[HSE06+D3, of the electrons alone, at long wavelengths] matlockite-type FIPb: refractive index = 2.359, birefringence = 0.356
[DFT-r2SCAN] CaMgC6P (P3m1), wavelength: 633, thickness: 10: least plasma energy over polarisations = 0.76 eV, width of the clear window above the lowest plasmon = 0.17 eV, reflectance at 633 nm = 11 %, plasmonic quality −ε1/ε2 at 633 nm = 0.00, lightness L* = 41, redness a* = 0.00
[DFT (LDA)] ClH3Na4 (Pm-3m, #221): mean electron effective mass = 0.44 m_e
[r²SCAN+rVV10] UB2O6 (C2): bulk modulus = 55 GPa
[r²SCAN+D3(BJ)] Sn2S3Se (P21/m), sheet, 2 layers: cleavage energy = 0.3 J/m2
[DFT-PBEsol] bcc Mo, +4.5% shear deformation between [110] and [001]: mean distance to the nearest neighbour = 2.652 Å, shortest distance from Mo to its first shell of neighbours = 2.652 Å, longest distance from Mo to its first shell of neighbours = 2.767 Å
[DFT-r2SCAN] Gd3Li2Mg13Ru2 (Pmmm, #47): formation energy = 0.0 eV/atom
[WC+SOC] zinc-blende GaN (F-43m): calculated smallest direct gap = 1.696 eV; vs experimental value: band gap = 3.3 eV (zincblende, 0 K)
[r²SCAN+rVV10] KPo3Sr (Cmcm, #63), spin polarization neglected: volume = 42 Å³/atom
[DFT-r2SCAN] F4LiMn (C2/m, #12): density = 3.55 g/cm³, energy above competing phases = 7 meV/atom, cohesive energy = 4.36 eV/atom
[r²SCAN+rVV10] RbMo3O9 (C2/m): density = 4.79 g/cm³, energy above competing phases = 5 meV/atom, cohesive energy = 5.61 eV/atom
[DFT-HSE06] Zn2NBr (Pna21): calculated least direct gap = 3.35 eV; vs experimental value: band gap = 3.28 eV
[HSE06@PBE] hexagonal La2O2S, +2.4% equibiaxial strain in (0001): calculated band gap = 4.5 eV
[DFT-r2SCAN] Mo2ReV (Fm-3m, #225): density = 12.04 g/cm³, energy above competing phases = 58 meV/atom, cohesive energy = 6.03 eV/atom, states at Fermi level = 0.60 per eV per atom
[DFT-r2SCAN] Cu2P2Zr (P-3m1, #164): root-mean-square Fermi velocity = 6.35 10⁵ m/s
[MACE-MPA-0 (machine-learned potential)] cubic perovskite O3PbZr: volume = 15 Å³/atom; vs experimental value: O3PbZr (Pbam): volume = 14.27 Å³/atom (100 K, diffraction)